Calculated properties

Compound; Symmetry; Case; Functional; Remark; Result; observed
Mn2Au3; C2/m, #12; -; DFT (r2SCAN); -; "distance to the convex hull 11 meV/atom; cohesive energy E_c 3.66 eV per atom; D(E_F) 0.29 per eV per atom; Sommerfeld parameter γ from the bare DOS at E_F 3.45 mJ/(mol K²); ρ 14.14 g/cm3; formation enthalpy with spin-orbit coupling -0.334 eV per atom"; -
ScSnSbS5; P2_1/m, #11; -; PET-MAD, harmonic, at constant volume, on a structure that the potential relaxed and DFT didn't; -; harmonic phonon heat capacity at 298 K calculated with a machine-learned potential 184.0 J/(mol K); -
Cu46Zr54 metallic glass; -; -; DFT (r2SCAN); a learned potential made the glass; "total DOS at the Fermi level 0.83 per eV per atom; Sommerfeld constant from the bare density of states 2.4 ×10⁻⁴ k_B/K per atom"; -
PdAu2Sn2; C2/c, #15; -; DFT (r2SCAN); -; "distance to the convex hull 89 meV/atom; cohesive energy E_c 3.67 eV per atom; D(E_F) 0.31 per eV per atom; Sommerfeld parameter γ from the bare DOS at E_F 3.70 mJ/(mol K²); ρ 12.29 g/cm3; formation enthalpy with spin-orbit coupling -0.169 eV per atom"; -
trititanium aluminide (Ti3Al); P6_3/mmc, #194; -; DFT (r2SCAN); -; entropy at 298.15 K 97.64 J/(mol K); -
Ca2Ti2O5; P4/mmm, #123; -; PBEsol+DMFT; -; γ_el 9.171 mJ/(mol K²); -
Sc2PdPt9; P4/mmm, #123; -; DFT (r2SCAN); -; "distance to the convex hull 6 meV/atom; cohesive energy E_c 6.03 eV per atom; D(E_F) 0.93 per eV per atom; Sommerfeld parameter γ from the bare DOS at E_F 26.4 mJ/(mol K²); ρ 17.35 g/cm3; formation enthalpy with spin-orbit coupling -0.729 eV per atom"; -
FeCo; Amm2, #38; -; PBEsol+DMFT; doubtful: the result may owe much to the strain of another method's geometry; γ_el 14.424 mJ/(mol K²); -
Ag4SnF10; I4/m, #87; -; DFT (r2SCAN); -; "distance to the convex hull 69 meV/atom; cohesive energy E_c 3.27 eV per atom; D(E_F) 0.39 per eV per atom; Sommerfeld parameter γ from the bare DOS at E_F 13.7 mJ/(mol K²); ρ 6.18 g/cm3; formation enthalpy with spin-orbit coupling -1.703 eV per atom"; -
Pt2Au; -; (0001) film, t_film ≈ 14 Å, surface ∥ parent {111}_cubic, outermost Pt → Ni; PBEsol+DMFT; -; γ_el 81.21 mJ/(mol K²); -
FeSn2 with Au on 4 of 8 Fe sites and Pb on 8 of 16 Sn sites; -; -; DFT (r2SCAN); it fails the test of stability; "excess volume relative to the pure elements -5.32 %; formation energy relative to the pure elements 0.0830 eV/atom; E_hull (compound itself excluded from the hull) 0.17 eV/atom"; -
MnAu6In2; P4_2/mnm, #136; -; DFT (r2SCAN); -; "distance to the convex hull 66 meV/atom; cohesive energy E_c 3.34 eV per atom; D(E_F) 0.33 per eV per atom; Sommerfeld parameter γ from the bare DOS at E_F 7.02 mJ/(mol K²); ρ 14.93 g/cm3; formation enthalpy with spin-orbit coupling -0.171 eV per atom"; -
Na3Np2VSe6; C2/m, #12; -; DFT (r2SCAN); -; "distance to the convex hull 15 meV/atom; cohesive energy E_c 4.22 eV per atom; D(E_F) 0.18 per eV per atom; Sommerfeld parameter γ from the bare DOS at E_F 5.0 mJ/(mol K²); ρ 5.91 g/cm3; formation enthalpy with spin-orbit coupling -1.546 eV per atom"; -
TiVRh2; Amm2, #38; -; DFT (r2SCAN); -; "distance to the convex hull 41 meV/atom; cohesive energy E_c 5.70 eV per atom; D(E_F) 0.52 per eV per atom; Sommerfeld parameter γ from the bare DOS at E_F 4.92 mJ/(mol K²); ρ 8.94 g/cm3"; -
Sc3Rh2Sn; P4/mmm, #123; -; DFT (r2SCAN); -; "distance to the convex hull 63 meV/atom; cohesive energy E_c 5.26 eV per atom; D(E_F) 0.38 per eV per atom; Sommerfeld parameter γ from the bare DOS at E_F 5.40 mJ/(mol K²); ρ 6.81 g/cm3; formation enthalpy with spin-orbit coupling -0.890 eV per atom"; -
H-lanthanum orthoborate (LaBO3); P2_1/m, #11; -; PET-OMAD-S (machine-learned potential); -; "lowest ω_opt(Γ) (< 0 if imaginary) 57.03 cm⁻¹; direction-averaged CLTE at room temperature 8.718 ppm/°C; Grüneisen parameter at room temperature 0.953; heat capacity C_p at room temperature 88.25 J/(mol K); entropy at 298.15 K 111.05 J/(mol K)"; -
Zn12InAl6; R-3m, #166; -; DFT (r2SCAN); -; "distance to the convex hull 107 meV/atom; cohesive energy E_c 2.08 eV per atom; D(E_F) 0.35 per eV per atom; Sommerfeld parameter γ from the bare DOS at E_F 15.4 mJ/(mol K²); ρ 5.46 g/cm3"; -
Zr6WTe2; P-62m, #189; -; DFT (r2SCAN); -; "distance to the convex hull 83 meV/atom; cohesive energy E_c 5.63 eV per atom; D(E_F) 0.72 per eV per atom; Sommerfeld parameter γ from the bare DOS at E_F 15.21 mJ/(mol K²); ρ 8.24 g/cm3; formation enthalpy with spin-orbit coupling -0.439 eV per atom"; -
La3Pt4Ge6; P21/m; -; DFT (r2SCAN); -; "distance to the convex hull 0.0 meV/atom; cohesive energy E_c 5.47 eV per atom; D(E_F) 0.37 per eV per atom; Sommerfeld parameter γ from the bare DOS at E_F 11.3 mJ/(mol K²); ρ 10.26 g/cm3; formation enthalpy with spin-orbit coupling -1.015 eV per atom"; -
CoSc2IrO8; Cmmm, #65; -; r2SCAN+U; -; "distance to the convex hull 95 meV/atom; D(E_F) 0.26 per eV per atom; Sommerfeld parameter γ from the bare DOS at E_F 7.4 mJ/(mol K²); ρ 5.74 g/cm3; formation enthalpy with spin-orbit coupling -2.086 eV per atom"; -
Mg4NiRh5; P4/mmm; -; DFT (r2SCAN); -; "distance to the convex hull 32 meV/atom; cohesive energy E_c 4.22 eV per atom; D(E_F) 0.53 per eV per atom; Sommerfeld parameter γ from the bare DOS at E_F 12.6 mJ/(mol K²); ρ 7.78 g/cm3"; -
Ti2TaBi; P4/mmm, #123; (110) face, film thickness 4.9 Å; PBEsol+DMFT; -; γ_el 20.512 mJ/(mol K²); -
Pd2PtTe6; R-3; -; PET-OMAD-S (machine-learned potential); -; "direction-averaged CLTE at room temperature 13.45 ppm/°C; Grüneisen parameter at room temperature 1.794; heat capacity C_p at room temperature 222.66 J/(mol K); entropy at 298.15 K 374.67 J/(mol K)"; -
NaErS2; R-3m, #166; -; DFT (r2SCAN); -; "S_vib at 50 K 11.6 J/(mol K); S_vib at 100 K 40.0 J/(mol K); S_vib at 200 K 90.8 J/(mol K); S_vib at 298 K 126.8 J/(mol K); S_vib at 600 K 193.6 J/(mol K); S_vib at 1000 K 244.0 J/(mol K)"; -
RuRh5Pt6; Immm, #71; -; DFT (r2SCAN); -; "distance to the convex hull 21 meV/atom; cohesive energy E_c 5.64 eV per atom; D(E_F) 1.32 per eV per atom; Sommerfeld parameter γ from the bare DOS at E_F 37.2 mJ/(mol K²); ρ 17.02 g/cm3; formation enthalpy with spin-orbit coupling -0.016 eV per atom"; -
Y8NiZn2; C2/m, #12; -; DFT (r2SCAN); -; "distance to the convex hull 61 meV/atom; cohesive energy E_c 3.85 eV per atom; D(E_F) 0.49 per eV per atom; Sommerfeld parameter γ from the bare DOS at E_F 12.6 mJ/(mol K²); ρ 5.11 g/cm3"; -
high-temperature LaIr2Si2; -; -; PBEsol + SOC; -; "superconducting gap Δ 0.15 meV; spread in the pairing gap Δ 35 %; λ_L 65 nm; superconducting coherence length 390 nm; electronic specific heat coefficient γ including electron-phonon enhancement 8.4 mJ/(K² mol of formula units); D(E_F) including both spins 0.48 per eV per atom"; Sommerfeld coefficient 8.1 mJ/(mol K²) (from the heat capacity, on a polycrystal)
SrGe2O5; P-1, #2; -; DFT (r2SCAN); -; "heat capacity C_v at 50 K 19.2 J/(mol K); heat capacity C_v at 100 K 57.6 J/(mol K); heat capacity C_v at 200 K 115.2 J/(mol K); heat capacity C_v at 298 K 147.2 J/(mol K); heat capacity C_v at 600 K 182.4 J/(mol K); heat capacity C_v at 1000 K 192.8 J/(mol K)"; -
Hf4Ga3Al; Pmm2, #25; -; DFT (r2SCAN); -; "distance to the convex hull 22 meV/atom; cohesive energy E_c 5.24 eV per atom; D(E_F) 0.48 per eV per atom; Sommerfeld parameter γ from the bare DOS at E_F 9.04 mJ/(mol K²); ρ 10.58 g/cm3; formation enthalpy with spin-orbit coupling -0.550 eV per atom"; -
Hf2AuN; Cmcm, #63; -; DFT (r2SCAN); -; "distance to the convex hull 0.0 meV/atom; cohesive energy E_c 6.51 eV per atom; D(E_F) 0.25 per eV per atom; Sommerfeld parameter γ from the bare DOS at E_F 2.40 mJ/(mol K²); ρ 15.23 g/cm3; formation enthalpy with spin-orbit coupling -1.294 eV per atom"; -
perovskite calcium zirconium sulfide (CaZrS3); Pnma, #62; -; DFT (r2SCAN); -; "S_vib at 50 K 13.0 J/(mol K); S_vib at 100 K 46.5 J/(mol K); S_vib at 200 K 108.0 J/(mol K); S_vib at 298 K 151.5 J/(mol K); S_vib at 600 K 235.0 J/(mol K); S_vib at 1000 K 297.5 J/(mol K)"; -
BaNiCr2O8; R-3, #148; -; r2SCAN+U; -; "S_vib at 50 K 22 J/(mol K); S_vib at 100 K 72 J/(mol K); S_vib at 200 K 172 J/(mol K); S_vib at 298 K 251 J/(mol K); S_vib at 600 K 424 J/(mol K); S_vib at 1000 K 566 J/(mol K)"; -